Calculated properties

LaAgSe2 in R-3m
functional: r²SCAN+rVV10
formation energy relative to the convex hull: 85 meV atom⁻¹
cohesive energy Ec: 4.65 eV atom⁻¹
crystallographic density Dx: 6.56 g cm⁻³

tetragonal holmium chromate(V) in I4₁/a, #88
functional: r²SCAN+U
remark: 4f levels left out
formation energy relative to the convex hull: 10 meV atom⁻¹
crystallographic density Dx: 6.74 g cm⁻³
μ_net without 4f moments: 0.00 μB per formula unit

orthorhombic Cs₂H₂F₃Cl in Fmm2, #42
functional: r2SCAN
formation energy relative to the convex hull: 42 meV atom⁻¹
cohesive energy Ec: 3.42 eV atom⁻¹
crystallographic density Dx: 3.51 g cm⁻³

monoclinic strontium silver iodide Sr₃Ag₂I₈ in C2/m, #12
functional: r²SCAN+rVV10
formation energy relative to the convex hull: 32 meV atom⁻¹
cohesive energy Ec: 3.23 eV atom⁻¹
crystallographic density Dx: 4.60 g cm⁻³
formation energy per atom including spin-orbit coupling: -1.379 eV atom⁻¹

CsYGeS4 in P21/m
functional: r²SCAN+rVV10
formation energy relative to the convex hull: 10 meV atom⁻¹
cohesive energy Ec: 4.57 eV atom⁻¹
crystallographic density Dx: 3.71 g cm⁻³

tetragonal ordered KNaSe₀.₅S₀.₅ in P4mm, #99
functional: r²SCAN+rVV10
formation energy relative to the convex hull: 14 meV atom⁻¹
cohesive energy Ec: 2.95 eV atom⁻¹
crystallographic density Dx: 2.43 g cm⁻³

monoclinic rubidium calcium cobalt bromide RbCaCoBr₅ in C2/c, #15
functional: r²SCAN+U+rVV10
formation energy relative to the convex hull: 45 meV atom⁻¹
crystallographic density Dx: 3.57 g cm⁻³

orthorhombic sodium iodate in Pnma, #62
functional: r2SCAN
formation energy relative to the convex hull: 0.0 meV atom⁻¹
cohesive energy Ec: 3.13 eV atom⁻¹
crystallographic density Dx: 4.45 g cm⁻³
formation energy per atom including spin-orbit coupling: -0.944 eV atom⁻¹
expt.: density = 4.277 g/cm³ (orthorhombic, 290.65 K), formation enthalpy = -0.9987 eV/atom (298.15 K, National Bureau of Standards evaluation of thermochemical measurements)

orthorhombic calcium magnesium oxide CaMg₃O₄ in Pmmm, #47
functional: r2SCAN
formation energy relative to the convex hull: 101 meV atom⁻¹
cohesive energy Ec: 5.26 eV atom⁻¹
crystallographic density Dx: 3.49 g cm⁻³

orthorhombic potassium manganese aluminum fluoride KMnAlF₆ in Pnma, #62
functional: r²SCAN+U
formation energy relative to the convex hull: 0.0 meV atom⁻¹
crystallographic density Dx: 3.24 g cm⁻³

tetragonal Ga₂ZnGeN₄ in I4̄2m, #121
functional: r2SCAN
formation energy relative to the convex hull: 6 meV atom⁻¹
cohesive energy Ec: 4.26 eV atom⁻¹
crystallographic density Dx: 6.10 g cm⁻³

rhombohedral cesium thallium bromide CsTlBr₂ in R3̄m, #166
functional: r²SCAN+rVV10
formation energy relative to the convex hull: 48 meV atom⁻¹
cohesive energy Ec: 2.98 eV atom⁻¹
crystallographic density Dx: 5.02 g cm⁻³
formation energy per atom including spin-orbit coupling: -1.415 eV atom⁻¹